Ionization energy
- chromium: 653 kJ/mol
- praseodymium: 528 kJ/mol